Simulation summary

DFT-r2SCAN predicts that MgSeO₃ (Pnma, no. 62) has a net magnetic moment of 0.00 μB per atom. r2SCAN+U+rVV10 predicts that Cu₂MgO₃ (Pmmn, no. 59) has a shear modulus of 73 GPa and a Young's modulus of 182 GPa. DFT-r2SCAN predicts that Sc₃Mn₂Co₇ (R3̄m, no. 166) has an elastic constant (C11) of 189 GPa, an elastic constant (C12) of 122 GPa, an elastic constant (C13) of 92.2 GPa, an elastic constant (C33) of 233 GPa, an elastic constant (C44) of 47.0 GPa and an elastic constant (C14) of 18.8 GPa. DFT-r2SCAN predicts that Sc₄NiAu₃ (P4/mmm, no. 123) has a states at the Fermi level per eV per atom of its element (Sc 3d) of 0.71, a states at the Fermi level per eV per atom of its element (Ni 3d) of 0.52 and a states at the Fermi level per eV per atom of its element (Au 5d) of 0.095. DFT-r2SCAN predicts that LiCaSn (P6̄m2, no. 187) has an electrons per atom (filled shells, Sn 5s) of 1.6, a band centre from the Fermi level (filled shells, Sn 5s) of -6.61 eV, an electrons per atom (filled shells, Sn 5p) of 4.0 and a band centre from the Fermi level (filled shells, Sn 5p) of -1.15 eV. r2SCAN+rVV10 predicts that C₉H₁₃N₅O₃ (P1̄, no. 2) has a mean Bader basin volume (C) of 7.3 Å³, a mean Bader basin volume (H) of 5.3 Å³, a mean Bader basin volume (O) of 17.2 Å³ and a mean Bader basin volume (N) of 13.5 Å³. r2SCAN+rVV10 gives IrGeTe₄ (P2/m, no. 10) a density of 8.421 g/cm³, a mean distance to the nearest neighbour of 2.676 Å, a lattice constant a of 5.438 Å, a lattice constant b of 4.010 Å, a lattice constant c of 7.013 Å and a β of the conventional cell of 91.45 °. DFT-r2SCAN gives Nd₄N₂S₃ (C2/m, no. 12) a volume of 23.9 Å³ per atom. DFT-r2SCAN gives LaInO3 (P21/m) a highest phonon frequency of 654 cm-1, a highest longitudinal phonon frequency at gamma of 654 cm-1, a mean phonon frequency of 287 cm-1, a Debye temperature of the mean phonon frequency of 550 K, a widest phonon gap of 0 cm-1 and a zero point energy of 53.3 meV/atom. DFT-r2SCAN gives Ti₃NbB₄ (Pm, no. 6) a plasma frequency of 4.26 eV, a rms Fermi velocity of 4.22 ×10⁵ m/s, a resistivity times mean free path of 11.8 ×10⁻¹⁶ Ω m², a lowest plasma frequency of 3.06 eV, a highest plasma frequency of 5.79 eV and a resistivity times mean free path along best axis of 6.41 ×10⁻¹⁶ Ω m². SCAN+rVV10 gives chalcopyrite CdGeAs₂ (I4̄2d, no. 122) (external pressure of 1 GPa) (remark: doubtful: the gap is so narrow that the bands may be crossed or inverted) a theoretical smallest direct gap of 0.032 eV. In experiments on CdGeAs2 (I-42d) at ambient pressure, the band gap is 0.57 eV. DFT-r2SCAN predicts that SmMg₂H₇ (P4₁2₁2, no. 92) has a shear modulus of 48.0 GPa, a Young's modulus of 117 GPa, a Poisson ratio of 0.22, a density of 3.81 g/cm³, a hydrostatic bulk modulus of 70.1 GPa and a universal anisotropy index of 0.19. PBEsol+SOC predicts that PtAg₃ (Pm3̄m, no. 221) has a plasma energy of 6.7 eV, a root mean square Fermi speed of 0.85 ×10⁶ m/s, a states of both spins at Fermi level of 0.38 per eV per atom, an electron phonon coupling lambda of 0.13, a transport electron phonon coupling of 0.12 and a phonon energy below which half of the transport coupling lies of 13 meV. r2SCAN+rVV10 with HSE06 band edges gives Pnma SrCaGe(100) grown on Ibam Ba₂ZnAs₂(010) a valence offset (film less substrate) of 0.51 eV and a conduction offset (film less substrate) of 0.25 eV. DFT (LDA) gives IrRhCoCu (P3m1, no. 156) a volume of 12.4 Å³ per atom. DFT-r2SCAN gives Y₂ZnSi₂ (P4/mbm, no. 127) a colour CIELAB (L*) of 75, a colour CIELAB (a*) of -3, a colour CIELAB (b*) of -3 and a colour CIELAB (C*) of 4. DFT-HSE06 predicts that Au3GeS4 (I-42m) has a volume of 21.9 Å³ per atom. DFT-HSE06 gives USnS₄ (C2/m, no. 12) a theoretical band gap of 0.83 eV. r2SCAN+rVV10 gives a P6₃mc AlN(101̄0)/P6₃/m Si₃N₄(112̄0) stack a work of separation of 1.93 J/m², a shortest distance across of 1.54 Å and an interface dipole of -2.75 eV. r2SCAN and r2SCAN+rVV10 gives Cs₄Au₆S₅ (P31m, no. 157) a static dielectric constant of 6.8. r2SCAN+rVV10 predicts that CsNa₂As (Pmmn, no. 59) has an energy above hull of 4 meV/atom, a cohesive energy of 2.04 eV/atom and a density of 3.18 g/cm³. r2SCAN+rVV10 shifted to the HSE06 gap predicts that SrAs (P6̄m2, no. 187) has a theoretical onset above band gap of 1.48 eV, an onset of direct absorption at 10 per μm of 2.22 eV, a direct absorption at 589 nm of 2.0 per μm and an efficiency of an ideal solar cell 0.5 μm thick by direct absorption of 4.7 %. DFT-r2SCAN predicts that LaAu₃F₁₂ (R3̄c, no. 167) has a bulk over shear modulus of 3.20, a longitudinal sound speed of 2.81 km/s, a transverse sound speed of 1.32 km/s, a mean sound speed of 1.49 km/s, a Debye temperature of 173 K and a minimum lattice thermal conductivity of 0.47 W/(m K). DFT-r2SCAN gives HfNb₃C₄ (P3̄m1, no. 164) a bulk modulus of 293 GPa. DFT-r2SCAN gives Na3Sc2RhO6 (C2/m) a field gradient Vzz (Sc) of 1.89 ×10²¹ V/m², a field gradient's asymmetry (Sc) of 0.03, a quadrupole coupling size (Sc) of 10.0 MHz, a highest NQR line (Sc) of 2.15 MHz, a field gradient Vzz (Rh) of -3.99 ×10²¹ V/m² and a field gradient's asymmetry (Rh) of 0.03. DFT-r2SCAN predicts that LiNiNpS₃ (P2₁/m, no. 11) has an electrons per atom (filled shells, Ni 3d) of 8.6, a band centre from the Fermi level (filled shells, Ni 3d) of -2.31 eV, an electrons per atom (filled shells, Np 6d) of 2.2, an electrons per atom (filled shells, Np 5f) of 4.1, a band centre from the Fermi level (filled shells, Np 5f) of -0.85 eV and an electrons per atom (filled shells, S 3p) of 4.7. DFT-r2SCAN predicts that B₄C (Cm, no. 8) has an elastic constant (C44) of 216 GPa, an elastic constant (C55) of 205 GPa, an elastic constant (C66) of 197 GPa, an elastic constant (C15) of -34.6 GPa, an elastic constant (C25) of 49.7 GPa and an elastic constant (C35) of 36.6 GPa. r2SCAN+U predicts that CoMnCrO4 (P4122) has a rms displacement at 298 K (Co, c) of 0.055 Å, a rms displacement at 298 K (Co, perpendicular to c) of 0.055 Å, a rms displacement at 298 K (Mn, c) of 0.072 Å, a rms displacement at 298 K (Mn, perpendicular to c) of 0.071 Å, a rms displacement at 298 K (Cr, c) of 0.059 Å and a rms displacement at 298 K (Cr, perpendicular to c) of 0.059 Å. r2SCAN+rVV10 predicts that amorphous Si₀.₆₈Al₀.₃₂O₀.₄₄N₀.₉₃ (remark: a learned potential made the glass; this method failed its lab check; its conductivities tend to be low) has a Allen-Feldman thermal conductivity (100 K) of 0.488 W/(m K), a Allen-Feldman thermal conductivity (150 K) of 0.781 W/(m K), a Allen-Feldman thermal conductivity (200 K) of 1.01 W/(m K), a Allen-Feldman thermal conductivity (250 K) of 1.17 W/(m K), a Allen-Feldman thermal conductivity (400 K) of 1.47 W/(m K) and a Allen-Feldman thermal conductivity (500 K) of 1.58 W/(m K). DFT-HSE06 gives LiBaPaTe₃ (P2₁/m, no. 11) a theoretical band gap of 0.00 eV. DFT-r2SCAN predicts that MgAu₂Sb (P4/mmm, no. 123) has a volume of 20.0 Å³ per atom. DFT-r2SCAN predicts that Zr₂FeNiSb₂ (R3m, no. 160) has an isochoric specific heat at 298 K of 0.258 J/(g K).